Calculated properties

rhombohedral BaHf(BO3)2 (space group R-3c), V_O / r2SCAN with HSE06 band edges (remark: further charges may be stable) / ZPL of the conduction-band-to-defect transition (initial charge state +1) 3.42 eV / lattice relaxation energy for electron capture by the +1 charge state 1.58 eV / mean phonon energy of the q → q − 1 electron-capture transition with q = +1 76 meV / classical electron capture barrier for charge state +1 0.53 eV / peak emission energy Eem for electron capture at charge +1 (if radiative) 1.84 eV / emission linewidth at room temperature for electron capture by the +1 charge state 0.86 eV
monoclinic Ba2TiS4 (space group P2_1/m), Cr_Ti / r2SCAN+rVV10 with HSE06 band edges / (+2/+1) double donor level above the valence band 0.30 eV / (+2/+1) double donor level below the conduction band 3.00 eV / (+1/0) donor level above the valence band 0.85 eV / donor ionization energy (+1/0) 2.45 eV / acceptor ionization energy (0/-1) 2.32 eV / (0/-1) acceptor level below the conduction band 0.98 eV
monoclinic Tl2FeBr2F2 (space group C2/m) / r2SCAN+U+rVV10 / effective electron mass at 18° to the [101] direction 0.36 m₀ / electron effective mass along [010] 0.44 m₀ / effective electron mass at 12° to the [10−1] direction 0.76 m₀
C15 TmPt2 / DFT (r2SCAN) / Drude plasma frequency 3.97 eV / RMS Fermi velocity 4.50 ×10⁵ m/s / interconnect figure of merit ρλ 15.1 ×10⁻¹⁶ Ω m²
tetragonal Ta8Pt (space group I4/mmm) / DFT (PBEsol) / mean density of states in a window of roughly ±0.2 eV centred on EF 0.709 states/eV per atom / polycrystalline shear modulus in the Voigt-Reuss-Hill approximation 82.28 GPa / isotropic Young's modulus in the Voigt–Reuss–Hill (VRH) scheme 219.7 GPa / elastic modulus C11 326.7 GPa / elastic modulus C12 174.2 GPa / elastic modulus C13 173.9 GPa
Sr3As4(010) on Ba2NF(0001) / r2SCAN+rVV10 / W_sep 0.785 J/m2 / shortest interatomic distance across the interface 2.29 Å / interfacial dipole 0.571 eV
TaWS3Te, Bi substituting for Te in a sheet, 1 in 6 / DFT (r2SCAN) / mean density of states in a window of roughly ±0.4 eV centred on EF 0.443 states/eV per atom
triclinic Li2PbPuCl8 (space group P-1) / r2SCAN+U / m(Pu) 3.86 μ_B
monoclinic FrTiBr3 (space group C2/m) / r2SCAN+U+rVV10 shifted to the HSE06 gap / computed absorption edge offset above Eg 0.30 eV / direct optical absorption onset E_onset at 10 μm⁻¹ 2.69 eV / direct absorption coefficient at 589 nm 0.00 per μm / ideal PCE at 0.5 μm absorber thickness (direct transitions only) 9.2 %
Sr2YGaTe5 (space group Cmc21), neutral Sr vacancy, site 4a at 0 0.12 0, Sr-rich / r2SCAN+rVV10 / ΔEf 5.92 eV
hexagonal In2SeS (space group P6_3mc), two-dimensional crystal, 2 layers thick / HSE06+D3 / cleaving energy 0.20 J/m2
monoclinic strontium aluminate (SrAl2O4) (space group P2_1) / HSEsol / computed direct gap Eg^dir 6.04 eV / ρ 3.64 g/cm3 / formation energy with respect to competing phases 0 meV/atom; vs lab value: optical gap 6.5 eV (onset of fundamental absorption in VUV spectra)